Compound & Symmetry & System & Functional & Result & measured \\
\hline
Zr2RuSi & P63/mmc & - & PBEsol & lowest optical phonon at the zone centre (negative if imaginary) 64.30 cm⁻¹ & - \\
Sb3AlP4 & P-4m2 & - & PBEsol & lowest optical phonon at the zone centre (negative if imaginary) -47.79 cm⁻¹ & - \\
GaBAsSb & R3m & +2.4% biaxial strain in the (0001) plane & PBEsol & lowest optical phonon at the zone centre (negative if imaginary) 70.15 cm⁻¹ & - \\
AuAg2Pd & P-6m2 & - & PET-OMat-S (machine-learned potential) & lowest optical phonon at the zone centre (negative if imaginary) 36.34 cm⁻¹ & - \\
GaYN2 & P3m1 & - & MACE-MPA-0 (machine-learned potential) & lowest optical phonon at the zone centre (negative if imaginary) 122.3 cm⁻¹ & - \\
AlCoRhNb & P4mm & - & PBEsol & lowest optical phonon at the zone centre (negative if imaginary) 148.2 cm⁻¹ & - \\
B2NP & Amm2 & - & PET-MAD-S 1.6+D3(BJ) (machine-learned potential) & lowest optical phonon at the zone centre (negative if imaginary) 400.1 cm⁻¹ & - \\
B1 ZrN & - & -3% biaxial strain in the (001) plane, other dimensions held & PBEsol & lowest optical phonon at the zone centre (negative if imaginary) 500.0 cm⁻¹; resistivity from phonons at 300 K (in the basal plane) 8.112 μΩ cm; resistivity from phonons at 300 K (along c) 11.23 μΩ cm; electron-phonon coupling constant λ 0.635; electrons' mean free path at 300 K 7.412 nm & unstrained ZrN (Fm-3m): electron–phonon coupling constant = 0.627 (by McMillan's formula from the critical temperature); unstrained ZrN (NaCl type, Fm-3m): resistivity = 13.6 μΩ cm (298 K); unstrained ZrN (cubic (A1), Fm-3m): resistivity = 13.6 μΩ cm \\
Y2Ni3S2 & R-3m & - & MACE-MPA-0 (machine-learned potential) & lowest optical phonon at the zone centre (negative if imaginary) -87.30 cm⁻¹ & - \\
NbHfN & P4/nmm & - & r2SCAN & lowest optical phonon at the zone centre (negative if imaginary) 121.5 cm⁻¹ & - \\
beta-CuPd & - & +1% uniaxial strain along [110] & MEAM (force field) & lowest optical phonon at the zone centre (negative if imaginary) 172.1 cm⁻¹ & - \\
HfSiC2 & P3m1 & at 6 GPa & PBEsol & lowest optical phonon at the zone centre (negative if imaginary) 159.6 cm⁻¹; mean lattice thermal conductivity at 300 K 36.97 W/(m K); lattice thermal conductivity across the c axis at 300 K 45.36 W/(m K); mean lattice thermal conductivity at 300 K with a single isotope of each element 37.91 W/(m K) & - \\
hexagonal La2O2S & P-3m1 & at 8 GPa & PBEsol & lowest optical phonon at the zone centre (negative if imaginary) 115.5 cm⁻¹; mean lattice thermal conductivity at 300 K 20.81 W/(m K); lattice thermal conductivity across the c axis at 300 K 22.38 W/(m K); lattice thermal conductivity along the c axis at 300 K 17.65 W/(m K); mean lattice thermal conductivity at 300 K with a single isotope of each element 20.84 W/(m K) & La2O2S (hexagonal, P-3m1) at ambient pressure: thermal conductivity = 0.05 W/(cm K) (single crystal) \\
Sn2NiAg & P-3m1 & - & r2SCAN & lowest optical phonon at the zone centre (negative if imaginary) 96.30 cm⁻¹ & - \\
tetragonal Pt2Si & - & -1.5% biaxial strain in the (001) plane & PBEsol & lowest optical phonon at the zone centre (negative if imaginary) 127.8 cm⁻¹; resistivity from phonons at 300 K (in the basal plane) 4.548 μΩ cm; resistivity from phonons at 300 K (along c) 3.347 μΩ cm; electron-phonon coupling constant λ 0.234; electrons' mean free path at 300 K 34.39 nm & Pt2Si (I4/mmm): resistivity = 35.2 μΩ cm (film, 295 K, four-point probe) \\
ScLaO3 & P-6m2 & - & PET-OMat-S (machine-learned potential) & lowest optical phonon at the zone centre (negative if imaginary) 88.79 cm⁻¹; mean lattice thermal conductivity at 300 K 7.931 W/(m K); lattice thermal conductivity across the c axis at 300 K 7.291 W/(m K); lattice thermal conductivity along the c axis at 300 K 9.210 W/(m K); mean lattice thermal conductivity at 300 K with a single isotope of each element 7.933 W/(m K) & - \\
CuAl3 & Pm-3m & - & PET-MAD-S 1.6 (machine-learned potential) & lowest optical phonon at the zone centre (negative if imaginary) 114.4 cm⁻¹ & - \\
AgRuTa2 & I4/mmm & - & PET-OMAD-S (machine-learned potential) & lowest optical phonon at the zone centre (negative if imaginary) 115.3 cm⁻¹ & - \\
MgHgS2 & R3m & - & LDA & lowest optical phonon at the zone centre (negative if imaginary) 42.44 cm⁻¹ & - \\
Cd2BaPAs & P4mm & - & PBEsol & lowest optical phonon at the zone centre (negative if imaginary) 49.01 cm⁻¹ & - \\
AlMoNbTi & F-43m & - & PBEsol & lowest optical phonon at the zone centre (negative if imaginary) 167.8 cm⁻¹ & - \\
W2CSi & P-6m2 & - & PBEsol & lowest optical phonon at the zone centre (negative if imaginary) 145.0 cm⁻¹; resistivity from phonons at 300 K (in the basal plane) 25.42 μΩ cm; resistivity from phonons at 300 K (along c) 11.64 μΩ cm; electron-phonon coupling constant λ 0.310; electrons' mean free path at 300 K 8.769 nm & - \\
L11 CuPt & - & - & PET-MAD-S 1.6 (machine-learned potential) & lowest optical phonon at the zone centre (negative if imaginary) 116.0 cm⁻¹ & - \\
antifluorite Rb2S & Fm-3m & at 2 GPa & PBEsol & lowest optical phonon at the zone centre (negative if imaginary) 93.16 cm⁻¹; mean electronic relative permittivity 3.337; long-wavelength refractive index (mean over directions) 1.827; birefringence (extraordinary less ordinary index) 0.000 & - \\
LiCd2P2 & I4/mmm & - & MACE-MPA-0 (machine-learned potential) & lowest optical phonon at the zone centre (negative if imaginary) -146.3 cm⁻¹ & - \\
Nb2WHfN4 & P-6m2 & - & r2SCAN & lowest optical phonon at the zone centre (negative if imaginary) 74.51 cm⁻¹ & - \\
CuRuCo & P3m1 & - & MACE-MPA-0 (machine-learned potential) & lowest optical phonon at the zone centre (negative if imaginary) 105.5 cm⁻¹ & - \\
InBN2 & P-4m2 & - & SevenNet-0 (machine-learned potential) & lowest optical phonon at the zone centre (negative if imaginary) 155.5 cm⁻¹ & - \\
VTi2CN2 & I4mm & - & SevenNet-l3i5 (machine-learned potential) & lowest optical phonon at the zone centre (negative if imaginary) 152.8 cm⁻¹ & - \\
Heusler HfPd2Al & Fm-3m & at 8 GPa & LDA & lowest optical phonon at the zone centre (negative if imaginary) 96.62 cm⁻¹ & - \\
LiZnPS4 & I-4 & - & PBEsol & lowest optical phonon at the zone centre (negative if imaginary) 79.18 cm⁻¹; mean lattice thermal conductivity at 300 K 3.842 W/(m K); lattice thermal conductivity across the c axis at 300 K 3.536 W/(m K); lattice thermal conductivity along the c axis at 300 K 4.452 W/(m K); mean lattice thermal conductivity at 300 K with a single isotope of each element 3.873 W/(m K) & - \\
Cu2MgGe & Fm-3m & - & PET-OMat-S (machine-learned potential) & lowest optical phonon at the zone centre (negative if imaginary) 94.61 cm⁻¹ & - \\